{"formula": "GaInNa2Te4", "sg": "I-42m", "xc": "DFT-PBEsol", "remark": "without LO-TO splitting", "highest zone-center phonon [cm⁻¹]": 217}
{"formula": "MoTa2Zr", "sg": "P4/mmm", "xc": "EAM (force field)", "remark": "doubtful: it relaxed to a cell whose proportions differ from the given one's by over 8%; without LO-TO splitting", "highest zone-center phonon [cm⁻¹]": 200}
{"formula": "PbSe3", "sg": "P21/m", "xc": "r2SCAN+rVV10", "remark": "without LO-TO splitting", "highest zone-center phonon [cm⁻¹]": 365}
{"formula": "PbSrAsSbO6", "sg": "F-43m", "xc": "MACE-MPA-0 (machine-learned potential)", "remark": "without LO-TO splitting", "highest zone-center phonon [cm⁻¹]": 457}
{"formula": "NbInMg2O6", "sg": "R3", "xc": "DFT-r2SCAN", "remark": "without LO-TO splitting", "highest zone-center phonon [cm⁻¹]": 752}
{"formula": "AlCo3Ti2", "sg": "Cmmm", "xc": "DFT-PBEsol", "remark": "without LO-TO splitting", "highest zone-center phonon [cm⁻¹]": 355}
{"formula": "Al4In3Sb7", "sg": "R3m", "xc": "PET-OMat-S (machine-learned potential)", "remark": "without LO-TO splitting", "highest zone-center phonon [cm⁻¹]": 307}
{"formula": "Al3OsMn2", "sg": "P4/mmm", "xc": "MACE-MPA-0 (machine-learned potential)", "remark": "without LO-TO splitting", "highest zone-center phonon [cm⁻¹]": 365}
{"formula": "Y2CdO4", "sg": "Cmcm", "xc": "DFT-PBEsol", "remark": "without LO-TO splitting", "highest zone-center phonon [cm⁻¹]": 555}
{"formula": "Sn2Se5", "sg": "C2/m", "xc": "DFT-r2SCAN", "remark": "without LO-TO splitting", "highest zone-center phonon [cm⁻¹]": 224}
{"formula": "zinc-blende GaN", "xc": "HSEsol", "remark": "without LO-TO splitting", "highest zone-center phonon [cm⁻¹]": 564, "measured": "highest zone-centre phonon = 552 cm⁻¹"}
{"formula": "In5As3Se3", "sg": "Pmm2", "xc": "r2SCAN+rVV10", "remark": "without LO-TO splitting", "highest zone-center phonon [cm⁻¹]": 242}
{"formula": "Sn3HfS3Se5", "sg": "P3m1", "case": "+1% uniaxial strain along [11-20]", "xc": "rVV10", "remark": "without LO-TO splitting", "highest zone-center phonon [cm⁻¹]": 295}
{"formula": "GaInZn3S6", "sg": "R3m", "xc": "MACE-MPA-0 (machine-learned potential)", "remark": "without LO-TO splitting", "highest zone-center phonon [cm⁻¹]": 366}
{"formula": "SnSc2PbO6", "sg": "R3", "xc": "DFT-r2SCAN", "remark": "without LO-TO splitting", "highest zone-center phonon [cm⁻¹]": 666}
{"formula": "Li2BeCl4", "sg": "I-42m", "xc": "PET-OMAD-S (machine-learned potential)", "remark": "without LO-TO splitting", "highest zone-center phonon [cm⁻¹]": 553}
{"formula": "Mo2WZrSi8", "sg": "P4/mmm", "xc": "DFT-PBEsol", "remark": "without LO-TO splitting", "highest zone-center phonon [cm⁻¹]": 424}